Reported measurements

[experimental] BaZn13 (D2_3, Fm-3c, Z = 8): unit cell volume = 1888 Å³
[experimental] SiC (β zincblende, F-43m, Z = 4, high-purity): unit cell volume = 82.85 Å³
[experimental] TiO2 (rutile, P42/mnm, 6 atoms per cell): unit cell volume = 62.13 Å³
[experimental] TiCuNi2 (Pmmn, 8 atoms per cell): unit cell volume = 96.02 Å³
[experimental] KH2PO4 (KDP type, I-42d, Z = 4, 298 K): unit cell volume = 387 Å³
[experimental] CuI (zincblende, F-43m, 8 atoms per cell): unit cell volume = 221.9 Å³
[experimental] Ca5(PO4)3Cl (chlorapatite, hexagonal, P63/m, 42 atoms per cell): unit cell volume = 545.7 Å³
[experimental] AgCrSe2 (ordered low-temperature rhombohedral phase, R3m, hexagonal axes, 12 atoms per cell, 341 K, neutron powder diffraction): unit cell volume = 245.9 Å³
[experimental] HoSi2Rh2 (I4/mmm, 10 atoms per cell, diffraction): unit cell volume = 159.4 Å³
[experimental] K4Cu4Cl10O (C2/c, 76 atoms per cell, diffraction): unit cell volume = 1893 Å³
[experimental] ZrV2 (hexagonal, P63/mmc, Z = 4): unit cell volume = 209.8 Å³
[experimental] HgBa2Ca3Cu4O10 (Hg-1234, tetragonal, P4/mmm, Z = 1): unit cell volume = 282.3 Å³
[experimental] K2Al22O34 (β-alumina, P63/mmc, 58 atoms per cell, X-ray diffraction): unit cell volume = 617.9 Å³
[experimental] Na2UF6 (β2, P321, 9 atoms per cell): unit cell volume = 114.4 Å³
[experimental] Cu2C3N4H5SI2 (P-1, 34 atoms per cell, 100 K, diffraction): unit cell volume = 506.7 Å³
[experimental] SmBa2NbO6 (Fm-3m, Z = 4): unit cell volume = 611.5 Å³